Rb3Ag2MnBr8 (rubidium silver manganese bromide) (P-3m1) was studied in HSE, where its calculated E_gap equals 0.00 eV.
Within WC, AgInCl4 (silver indium chloride) (I-4) (fixed NaInCl4 cell) is found to have a calculated E_gap of 1.99 eV.
Measurements on As2S3 (monoclinic alpha (orpiment), P21/c) at ambient pressure find a band gap of 2.7 eV (optical absorption). anorpiment (arsenic(III) sulfide) (at 1 gigapascals) was studied in HSEsol, where its calculated E_gap equals 2.44 eV.
Within WC, the Ca-Cu-In compound CaCu4In (F-43m) ((110) plane strained biaxially by +3%, remaining dimensions unchanged) is found to have a calculated E_gap of 0.00 eV.
KAg4F7 (potassium silver fluoride) (Cm) was studied in HSE, where its calculated E_gap equals 2.09 eV.
Experimentally, unstrained NbAl3 (tI8 (Al3Ti type), I4/mmm) has a band gap of 0 eV (a metal, no gap). D022 NbAl3 (I4/mmm) (-0.8% biaxial strain in the (110) plane) was studied in HSE, where its calculated E_gap equals 0.00 eV.
Within HSE, a random solid solution of Sr2V0.25Ru0.75O4 (I4/mmm) (remark: One of its two starts of the spins gave no result, and may have been far lower, so its energies are only upper limits) is found to have a calculated E_gap of 1.13 eV.
BaPbI (barium lead iodide) (R-3m) (+1% uniaxial strain parallel to [11-20]) was studied in HSE06+D3(BJ), where its calculated E_gap equals 0.00 eV.
Ti4Nb2Sn3C3 (titanium niobium tin carbide) (C2/c) was studied in r²SCAN, where its calculated E_gap equals 0.00 eV.
Within r²SCAN, the Ti-Co compound Ti4Co25 (I-43m) is found to have a calculated E_gap of 0.00 eV.
AcCdPO (P4/nmm) was studied in HSE, where its calculated E_gap equals 2.00 eV.
TiVW2N4 (titanium vanadium tungsten nitride) (Amm2) was studied in HSE, where its calculated E_gap equals 0.00 eV.
When AgCuS (room-temperature orthorhombic (beta), Cmc21) is measured, the band gap is 0.9 eV (optical diffuse reflectance). Within HSE, silver copper sulfide (Cmcm) is found to have a calculated E_gap of 1.03 eV.
C7H3AgN2O6 (P2_1/c) was studied in HSE, where its calculated E_gap equals 2.35 eV.
V2MoTe6 (vanadium molybdenum telluride) (C2/m) was studied in HSE, where its calculated E_gap equals 0.00 eV.
Within r²SCAN, Y5P4O (I4) is found to have a calculated E_gap of 0.00 eV.
Experiment gives RbYS2 (R-3m) a band gap of 4.04 eV (doped, band edge in photoluminescence excitation). Within r2SCAN50+SOC, RbYS2 (rubidium yttrium sulfide) (P6_3/mmc) (ε_biax = +2.25% in the (10-10) plane) is found to have a calculated E_gap of 5.77 eV.
Within DD-r2SCANH, magnesium boron nitride (P4/mmm) is found to have a calculated E_gap of 1.97 eV.
When CsIO3 (R3m) is measured, the band gap is 4.2 eV (powder). cesium iodate (R3m) was studied in B3LYP, where its calculated E_gap equals 4.98 eV.
hedenbergite (FeCaSi2O6) was studied in AM05, where its calculated E_gap equals 0.27 eV.
Within r²SCAN, Ru4Rh2Pt3 (C2/m) is found to have a calculated E_gap of 0.00 eV.
A random solid solution of BiSb3GeTe7 (P-3m1) was studied in HSE, where its calculated E_gap equals 0.66 eV.
Zn2CdSSe2 (Imm2) was studied in TASK, where its calculated E_gap equals 2.52 eV.
Within HSE, PrLi2BO4 (I-42m) (remark: 4f levels left out) is found to have a calculated E_gap of 5.75 eV.